First-principles data

Task: estimate the r2SCAN+rVV10, averaged at 300 K result for the potassium platinum sulfide K$_2$PtS$_2$ in Immm, orthorhombic.
Answer: avg. m$_h$* 1.70 m_e

Q: What does r2SCAN+rVV10 give for intermetallic ThScIn$_2$Sn$_4$ in P4/mmm, tetragonal?
A: The computed energy band gap is 0.00 eV.

Q: What does DFT-PBEsol give for antifluorite Rb2S in Fm-3m?
A: The min. optical phonon freq. at Γ (imag. as negative) is 82.11 1/cm, the mean electronic dielectric constant ε$_∞$ is 3.267, the long-wavelength refractive index n$_∞$ averaged over polarisation directions is 1.807 and the birefringence n$_∥$ − n$_⊥$ relative to the optic axis is 0.000.

Task: estimate the DFT-r2SCAN result for K$_3$NiSiO$_5$ in Pc, monoclinic.
Answer: density 2.71 g cm⁻³, decomposition energy (negative if stable) 34 meV/atom and cohesion energy 4.63 eV per atom

Experimentally, FePt (P4/mmm) has a saturation moment per atom of 1.7 μB (magnetization).
Task: estimate the DFT-PBEsol result for intermetallic FePt in Imm2, orthorhombic.
Answer: magnetic moment 1.58 Bohr magnetons per atom

Q: What does r2SCAN+U give for Sr2FeScO5 in Ima2?
A: The volume is 14.3 A^3/atom.

Task: estimate the DFT-r2SCAN result for RbAlTiO4 in Pna21.
Answer: volume 17.0 A^3/atom

Task: estimate the GFN1-xTB (tight binding) result for zinc-blende BeSe (uniaxial strain ∥ [110]: +1.2%).
Answer: E$_{strain}$ 1.286 meV/atom and uniaxial tensile stress (negative in compression) 2.007 GPa

Q: What does DFT-PBEsol give for hexagonal TiB$_2$ (biaxially strained by -1.5% in the (0001) plane)?
A: The strain perpendicular to the (0001) plane is 0.712 %.

Task: estimate the DFT-r2SCAN result for the rubidium silver gold telluride Rb$_2$AgAuTe$_2$ in P2/m, monoclinic.
Answer: density 5.42 g cm⁻³, decomposition energy (negative if stable) -7 meV/atom and cohesion energy 2.82 eV per atom

Q: What does revPBE give for body-centered cubic Ta?
A: The DOS within ~0.2 eV of E$_F$ is 1.301 states/eV per atom and the average v$_F$ is 6.109 10⁵ m/s.

Task: estimate the PET-OMAD-S (machine-learned potential) result for SrCa3Zn2N4 in Amm2.
Answer: volume 16.4 A^3/atom

Task: estimate the r2SCANh result for the sodium aluminum sulfide NaAlS$_2$ in I$\bar{4}$2d, tetragonal.
Answer: formation energy -1.45 eV per atom

Task: estimate the DFT-PBEsol result for Cd$_3$S$_2$Se in P3m1, trigonal.
Answer: volume 25.9 A^3/atom

Q: What does DFT-r2SCAN give for AgHgAuI4 in I-4?
A: The electronic dielectric permittivity ε$_{el}$ (r2SCAN meta-GGA) is 6.01.

Task: estimate the r2SCAN+U result for the potassium nickel oxide KNiO$_2$ in C2/m, monoclinic.
Answer: density 4.56 g cm⁻³

Q: What does DFT-r2SCAN give for CsAsTeO$_6$ in P312, trigonal?
A: The magnetic moment is 0.00 Bohr magnetons per atom.

Experimentally, Na2Te (Fm-3m) at ambient pressure has a volume of 32.42 Å³/atom (diffraction).
Q: What does DFT-PBEsol give for antifluorite Na$_2$Te (at 3 GPa)?
A: The volume is 28.2 A^3/atom.

Task: estimate the PET-OMat-S (machine-learned potential) result for NbTiCN in P3m1, trigonal.
Answer: min. optical phonon freq. at Γ (imag. as negative) 137.6 1/cm

Q: What does r2SCAN+D4 give for Bi$_2$AlS$_2$Br$_5$ in P$\bar{1}$, triclinic?
A: The magnetic moment is 0.00 Bohr magnetons per atom.

Task: estimate the DFT-PBEsol result for wurtzite MgTe.
Answer: min. optical phonon freq. at Γ (imag. as negative) 36.29 1/cm, isotropic average of the lattice thermal conductivity tensor at 300 K 8.717 W m⁻¹ K⁻¹, lattice thermal conductivity perpendicular to the c axis at 300 K 8.144 W m⁻¹ K⁻¹, c-axis lattice thermal conductivity at 300 K 9.863 W m⁻¹ K⁻¹ and isotopically pure lattice thermal conductivity κ$_{pure}$ at 300 K, averaged over x, y and z 8.964 W m⁻¹ K⁻¹

Q: What does r2SCAN+D3(BJ) give for Sb$_6$SSe$_2$Te$_6$ in Cm, monoclinic?
A: The direction-averaged hole mass m$_h$ (harmonic mean) is 0.088 m_e.

Task: estimate the MACE-MPA-0 (machine-learned potential) result for intermetallic TiMo in Pm$\bar{3}$m, cubic.
Answer: isotropic aggregate V$_P$ 4.347 km/s, v$_t$ (polycrystal) 1.230 km/s and Debye temperature from elastic wave velocities 166.2 K

Q: What does DFT-r2SCAN give for Ba3WO6 in R-3c?
A: The computed smallest valence-to-conduction band separation at the same k-point is 3.48 eV.